Calculated properties

At the r2SCAN+rVV10 level, RbBaCuCl4 (space group P21/m) shows a first-neighbor distance r(Cu–Cl) of 2.25 Å, a first-neighbor distance r(Ba–Cl) of 3.06 Å and a first-neighbor distance r(Rb–Cl) of 3.30 Å.
According to r2SCAN with spin–orbit coupling, holes in NaAl(PO4)F (space group C2/c) has a Seebeck coefficient S at T = 600 K and doping concentration 1e+18 cm⁻³ of 768 uV/K, a Seebeck coefficient S at T = 600 K and doping concentration 1e+19 cm⁻³ of 570 uV/K, a Seebeck coefficient S at T = 600 K and doping concentration 1e+20 cm⁻³ of 373 uV/K and a Seebeck coefficient S at T = 600 K and doping concentration 1e+21 cm⁻³ of 184 uV/K.
At the DD-RSH-CAM level, a silicon atom occupying a gallium lattice site in Ag2Ga2Se3S (space group C2) shows a (+1/0) level relative to the valence band maximum of 2.09 eV and a (+1/0) level's depth below the conduction band minimum of 0.02 eV.
At the MACE-MPA-0 (machine-learned potential) level, a rhenium atom occupying a gold lattice site in B11 TiAu (space group P4/nmm) (site fraction 1/16) shows a substitution energy of 1.40 eV.
At the PBEsol level, Sc2Sn5 (space group Pmmn) (wavelength: 633, thickness: 10) shows a lowest principal plasma energy of 2.88 eV, a ratio of the second-largest to the largest principal plasma energy of 0.95, a reflectance at 633 nm of 66 %, a localised surface plasmon Q factor (−ε1/ε2) for 633 nm light of 0.43, a CIE 1976 lightness (L*) of 83 and an a* (redness/greenness) of 2.
At the r2SCAN with HSE06 band edges level, a lanthanum atom occupying a mercury lattice site in Cu2HgSiTeS3 (space group Cm) (at the defect's most favorable μ limit) (remark: further charges may be stable) shows an E_form at the VBM (q = +1) of -0.01 eV and an E_form at the VBM (q = -1) of 2.20 eV.
At the mBEEF level, a nickel atom occupying a silver lattice site in Pt6AgIn (space group P4/mmm) (site fraction 1/4) (remark: doubtful: it includes the strain energy of another functional's geometry) shows a substitution energy of -0.44 eV.
According to r2SCAN+U, MnSe2O5 (space group Pbcn) has a C44 of 24.5 GPa, a C55 of 43.1 GPa and a C66 of 28.8 GPa.
At the r2SCAN+rVV10 level, HfNCl on BiITe shows an areal binding energy of 11.34 meV Å⁻², a van der Waals gap of 3.575 Å and an interface dipole of -0.074 eV.
At the PET-OMat-S (machine-learned potential) level, Sc2PdSb3 (space group P-4m2) shows an elastic constant C44 of 11.65 GPa and a Poisson's ratio (Voigt–Reuss–Hill average) of 0.381.
According to r2SCAN, B33 TiNi (space group Cmcm) has an rms vibrational amplitude of titanium along a single axis at T = 0 K of 0.044 Å and an rms vibrational amplitude of nickel along a single axis at T = 0 K of 0.043 Å.
At the r2SCAN level, Ge3SnSeTe3 (space group P4/mmm) shows a heat of formation of -0.04 eV atom⁻¹.
At the r2SCAN with HSE06 band edges level, Ga vacancy in wolframite-type GaTaO4 (space group P2/c) (in the growth that favours it most) shows an energy of defect formation with the Fermi level at the gap centre of 2.84 eV.
At the r2SCAN level, Mg4Pd2Sn3 (space group C2/m) shows a density of states at the Fermi level with spin-orbit coupling of 0.35 per eV per atom.
According to r2SCAN, RbMgPO4 (space group Pna21) has a ΔE_hull of 0.0 meV atom⁻¹, a cohesive energy (E_coh) of 5.17 eV atom⁻¹ and a calculated density of 3.06 g/cm^3.
According to r2SCAN, CrNi5 (space group Cmmm) (on the lattice of WNi5) has a lowest zone-centre optic mode frequency (negative when imaginary) of 181.7 cm^-1.
According to r2SCAN, Rh9Ir2Pt (space group P4/mmm) has an interband ε2 at 3 eV of 16 and an interband ε2 at 5 eV of 3.9.
According to r2SCAN, CmCuZnAs2 (space group P3m1) has an E_form (SOC) of -0.741 eV atom⁻¹ and a density of states at the Fermi level with spin-orbit coupling of 0.04 per eV per atom.
At the r2SCAN+rVV10 level, LaYO2Te (space group I4mm) shows an average electron effective mass of 4.54 m_0.
At the r2SCAN level, a lithium atom occupying a hafnium site in a-HfO2 (average over sites) (remark: the same calculation in HSE06 failed its lab check; a learned potential made the glass) shows a (−1/−2) level relative to the valence band maximum of 1.13 eV, a (−2/−3) level relative to the valence band maximum of 0.98 eV and a (−1/−3) level relative to the valence band maximum of 1.06 eV.
At the r2SCAN level, LaRh2Bi3 (space group Pmc21) shows an interband ε2 at 0.5 eV of 72, an interband ε2 at 0.75 eV of 48, an interband ε2 at 1 eV of 44, an interband ε2 at 1.25 eV of 30, an interband ε2 at 1.5 eV of 25 and an interband ε2 at 2 eV of 19.
At the r2SCAN level, Ba5Pt2In (space group Immm) shows an average volume per atom of 39.4 Å^3/atom.
At the PET-OMat-S (machine-learned potential) level, L12 TiPd3 shows an average volume per atom of 15.1 Å^3/atom. In the lab, it shows a volume of 13.94 Å³/atom (diffraction).
According to r2SCAN+rVV10, the 119Sn Mössbauer spectrum of RaSn5Br12 (space group C2/m) has an average Mössbauer isomer shift (IS) referenced to CaSnO3 or SnO2 of 4.26 mm/s.
According to r2SCAN, TbWB4 (space group Pbam) has an energy spacing of the two uppermost valence bands of 0.00 eV.
According to r2SCAN+rVV10, Cs3AsS4 (space group I-43m) has a density-of-states mass of conduction electrons of 1.2 m_0, a NC (300 K) of 3.4e+19 cm⁻³, an energy offset of the second conduction band from the first of 1.90 eV, a mh* of 3.7 m_0, a valence-band density-of-states effective mass of 6.7 m_0 and a 300 K effective density of valence-band states NV of 4.4e+20 cm⁻³.
According to r2SCAN+rVV10, K2UTiSe4 (space group P2/m) has an average volume per atom of 27.0 Å^3/atom.
According to r2SCAN+rVV10, KLi2Np3S8 (space group R3m) has a spontaneous magnetization of 0.27 T.
According to r2SCAN+rVV10, Hf4WSe8Te2 (space group P3m1) has a calculated density of 7.814 g/cm^3, an average distance from each atom to its closest neighbor of 2.669 Å, a lattice constant a of 3.720 Å, a c lattice constant of 31.64 Å and a ⟨dNN⟩ (W site, 6-fold coordination) of 2.605 Å.
At the r2SCAN level, VCoCuGa (space group F-43m) shows a Bader partial charge averaged over V sites of 1.02 e, a Bader partial charge averaged over Co sites of -0.66 e, a Bader partial charge averaged over Cu sites of -0.38 e and a Bader partial charge averaged over Ga sites of 0.02 e.
At the r2SCAN level, Nb4Fe2In5 (space group P2/m) shows a net spin moment of 0.00 Bohr magnetons per atom.
At the r2SCAN level, NaAgMoO4 (space group Pnma) shows a ΔE_hull of 3 meV atom⁻¹, a cohesive energy (E_coh) of 4.77 eV atom⁻¹ and a calculated density of 4.74 g/cm^3.